* Mg3Pt3Ge2Sb (Imm2, orthorhombic): DFT (r2SCAN) average volume per atom 19 Å3/atom
* LiBa(CO3)F (P-6, hexagonal): r2SCAN+rVV10 calculated density 4.13 g/cm3, signed distance to the hull of all other phases (positive above) 43 meV per atom, cohesive energy (E_coh) 5.65 eV atom⁻¹
* PtBrCl (P21, monoclinic): r2SCAN+rVV10 net magnetic moment μ 0.0 μ_B/atom
* CsLa2CuS4 (Cmcm, orthorhombic): r2SCAN+rVV10 average volume per atom 27 Å3/atom
* KP2N3F2 (P321, trigonal): DFT (r2SCAN) ΔH_f -1.5 eV atom⁻¹
* PbTeO3 (R3m): a calculation of effective masses (r2SCAN on HSE06's structure, without spin-orbit coupling) r2SCAN-calculated average m_h* 0.47 m0, electron DOS mass 0.38 m0, effective electron mass m_n* in the direction of lowest mass 0.36 m0, largest principal value of the conduction-band effective mass tensor 0.46 m0, energy separation to the next conduction band at the CBM 0.41 eV, hole DOS mass 0.47 m0
* cubic double perovskite Sr2MnTeO6: r2SCAN+U calculated density 5.78 g/cm3, signed distance to the hull of all other phases (positive above) 18 meV per atom
* K4Li3Be3(BF4)F12 (R3c, rhombohedral): DFT-PBEsol net magnetic moment μ 0.0 μ_B/atom
* Rb2KInF6 (Fm-3m): DFT-PBE calculated density 3.62 g/cm3, signed distance to the hull of all other phases (positive above) 16 meV per atom, cohesive energy (E_coh) 3.89 eV atom⁻¹
* LaScTe3 (P3m1), sheet, 3 layers: PBE+D3(BJ) cleavage energy E_cl 0.4 J/m²
* CaZnO2 (I41/amd, tetragonal): DFT (r2SCAN) calculated density 4.794 g/cm3, mean nearest-neighbour (NN) spacing 2.080 Å, unit cell dimension a 4.690 Å, lattice parameter c 8.656 Å, ⟨d_NN⟩ (Ca site, 6-fold coordination) 2.345 Å
* BaNiO2 (Cmcm, orthorhombic): DFT (r2SCAN) calculated density 6.04 g/cm3, cohesive energy (E_coh) 5.16 eV atom⁻¹
* SrAgSb (P63/mmc): DFT-PBE calculated density 6.04 g/cm3, signed distance to the hull of all other phases (positive above) -113 meV per atom, cohesive energy (E_coh) 3.04 eV atom⁻¹, D(E_F) 0.01 per eV per atom
* TlSbSe2 (R-3m): r2SCAN+rVV10 average volume per atom 28 Å3/atom [experimental value: TlSbSe2 (Cmmm): volume = 28.21 Å³/atom (diffraction)]
* Ni5InP (P4/mmm, tetragonal), wavelength: 633, thickness: 10: DFT (r2SCAN) C* (CIE L*C*h) 5, solar-weighted absorptance of a planar surface 37 %, visible light transmission (VLT) at 10 nm film thickness 26 %, hyperbolic bandwidth 0.00 eV, reflectivity difference ΔR between polarisations at λ = 633 nm 3 points
* AlB2-type titanium diboride (P6/mmm, hexagonal): r2SCAN+rVV10 average volume per atom 8 Å3/atom [experimental value: volume = 8.59 Å³/atom (diffraction)]